| Crystal | Space group | System | Method | Theoretical energy band gap [eV] | experiment |
|---|---|---|---|---|---|
| Ru₂IrO₆ | P4₂/mnm | - | r2SCAN meta-GGA | 0.0 | - |
| BaZn₂SnCl₈ | P3̄ | - | r2SCAN+rVV10 | 3.6 | - |
| CsCuF₆ | R3̄m | - | r2SCAN meta-GGA | 1.1 | - |
| C₁₂H₁₈MoN₆O₃ | R3̄ | - | HSE06 hybrid DFT | 4.9 | - |
| SrPdF₆ | Fm3̄m | - | HSE06 hybrid DFT | 4.6 | - |
| MoS2 | R-3m | on the lattice of NbS2 | r2SCAN+SOC | 0.0 | - |
| Pt3SeS5 | R3 | - | HISS | 1.3 | - |
| InGa₂Al₃As₄Sb₂ | Cm | +3% axial strain along [100] at fixed cross-section | r2SCAN meta-GGA | 0.4 | - |
| WPt₃ | I4/mmm | - | r2SCAN meta-GGA | 0.0 | - |
| iron monoaluminide (FeAl) | Imma | (010) face, 8.0 Å thin film | PBEsol+DMFT | 0.0 | bulk FeAl (Pm-3m): band gap = 0 eV (metallic, no gap) |
| Cu3N | Pm-3m | -1.5% uniaxial strain along [111] | HSE06 hybrid DFT | 0.9 | unstrained Cu3N (Pm-3m): band gap = 1.75 eV |
| Ti₂Nb₄Mo₈AlAg | C2/m | +1.6% axial strain along [100] at fixed cross-section | HSE06 hybrid DFT | 0.0 | - |
| Fe₅Pd₇ | C2/m | - | r2SCAN meta-GGA | 0.0 | - |
| BaGd₂PtO₅ | P4/mbm | - | HSE06 hybrid DFT | 4.0 | - |
| MnCoZn | P3m1 | - | r2SCAN meta-GGA | 0.0 | - |
| ordered Mg₀.₅Hg₀.₅PbP₂ | I4̄ | - | r2SCAN0 | 1.1 | - |
| ScPt2Hg | P4/mmm | - | vdW-DF3-opt2 | 0.0 | - |
| CoScTe | F4̄3m | - | HSE06 hybrid DFT | 1.3 | - |
| FeSi-type ruthenium monosilicide | - | - | HSE06 hybrid DFT | 0.7 | band gap = 0.31 eV (activated resistivity) |
| ordered Sr₀.₅Ca₀.₅Ti₂O₅ | P1 | (100) in-plane biaxial strain of -2% | HSE06 hybrid DFT | 4.6 | - |
| HfWN₂ | P6̄ | (101̄0) in-plane biaxial strain of +0.8% | r2SCAN meta-GGA | 0.0 | - |
| defect chalcopyrite ZnGa2Te4 | I-4 | - | GW (G0W0@r2SCAN) | 2.1 | band gap = 1.35 eV (defect chalcopyrite, 298 K, structure assignment uncertain) |
| C11H10CrO3 | P21/m | - | HSE06 hybrid DFT | 4.1 | - |
| V2Se3 | P-1 | - | HSE06 hybrid DFT | 0.7 | - |